Calculated properties

- cubic perovskite neodymium aluminum oxide (Pm-3m): r2SCAN volume 10.5 Å³ per atom; vs experiment: NdAlO3 (R-3c): volume = 10.69 Å³/atom (diffraction)
- monoclinic lithium hafnium silicide LiHf₃Si₃ (C2/m): r2SCAN volume 16.3 Å³ per atom
- hexagonal CaCoOSe (P6₃mc): r2SCAN+rVV10 volume 17.9 Å³ per atom
- trigonal AlAsSiS (P3m1): PET-OMAD-S+D3(BJ) (machine-learned potential) (remark: doubtful: it relaxed to a cell whose proportions differ from the given one's by over 8%) volume 20.6 Å³ per atom
- orthorhombic nickel monogermanide (NiGe) (Pmmn): LDA volume 12.4 Å³ per atom; vs experiment: NiGe (Pnma): volume = 13.40 Å³/atom (diffraction)
- Y2NiPd (Pmn21): r2SCAN volume 21.2 Å³ per atom
- rhombohedral cadmium beryllium sulfide CdBe₃S₄ (R3m), external pressure of 0.5 GPa: r2SCAN+rVV10 volume 16.6 Å³ per atom
- FeNb2VSe10 (Pm): r2SCAN+rVV10 volume 21.7 Å³ per atom
- monoclinic hafnium trisulphide (HfS₃) (P2₁/m): HSE06+D3 volume 20.6 Å³ per atom
- tetragonal titanium telluride Ti₅Te₄ (I4/m): r2SCAN volume 23.2 Å³ per atom; vs experiment: volume = 21.65 Å³/atom (diffraction)
- tetragonal Au-Ag compound AuAg₃ (I4/mmm): r2SCAN+D3(BJ) volume 16.9 Å³ per atom
- Hf3PbC (Cmcm): HSE12s volume 18.8 Å³ per atom
- tetragonal Cr-Pd compound CrPd₃ (I4/mmm), external pressure of 10 GPa: r2SCAN volume 14.1 Å³ per atom
- tetragonal lithium copper palladium fluoride LiCuPdF₆ (P4₂nm): r2SCAN volume 11.4 Å³ per atom
- cubic Ba-Sr-Mg compound Ba₂SrMg (F-43m): AM05+SOC volume 44.9 Å³ per atom
- triclinic Sr₄AsP₁₁ (P1): optB88-vdW volume 24.4 Å³ per atom
- rhombohedral rubidium samarium bismuth selenide Rb₄Sm₃BiSe₈ (R-3m): r2SCAN+rVV10 volume 31.4 Å³ per atom
- monoclinic YSbSe₃ (P2₁/m): r2SCAN+rVV10 volume 28.4 Å³ per atom
- orthorhombic iron ruthenium silicide FeRuSi₈ (Cmmm): SevenNet-0 (machine-learned potential) volume 14.8 Å³ per atom
- cubic Hf-Pd-Zn compound Hf₂PdZn (Fm-3m): rev-vdW-DF2 volume 18.1 Å³ per atom
- triclinic zinc metagermanate (ZnGeO₃) (P-1): PBEsol volume 13.7 Å³ per atom
- cubic neon (Ne) (Fm-3m): PET-OMat-S+D3(BJ) (machine-learned potential) volume 20.2 Å³ per atom
- tetragonal B₂PAs (I-42d): PBEsol+D3 volume 12.4 Å³ per atom
- monoclinic Zn₂GaO₃(NO₃) (Cm): r2SCAN+rVV10 volume 11.8 Å³ per atom
- orthorhombic hafnium zirconium aluminum silicide HfZrAl₅Si (Pmm2): r2SCAN volume 16.7 Å³ per atom
- Tl2AcPu3O12 (R-3m): r2SCAN volume 17.2 Å³ per atom
- Ti3InN (Pm-3m): PBEsol volume 14.3 Å³ per atom
- tetragonal Ta-Ga-Al compound TaGa₂Al (I4/mmm): PBEsol volume 15.3 Å³ per atom
- C2N4O4S3 (C2/c), -3% biaxial strain in the (001) plane: rVV10 volume 14.2 Å³ per atom; vs experiment: unstrained C2N4O4S3 (C2/c): volume = 15.61 Å³/atom (293 K, diffraction)
- monoclinic Y-Ni-Ga compound Y₄Ni₄Ga (C2/m): r2SCAN+rVV10 volume 19.0 Å³ per atom
- triclinic Hf₂TiSe₃S₃ (P1), external pressure of 6 GPa: LDA volume 19.1 Å³ per atom
- hexagonal barium manganese hydride BaMnH₉ (P6₃/mmc): r2SCAN volume 9.3 Å³ per atom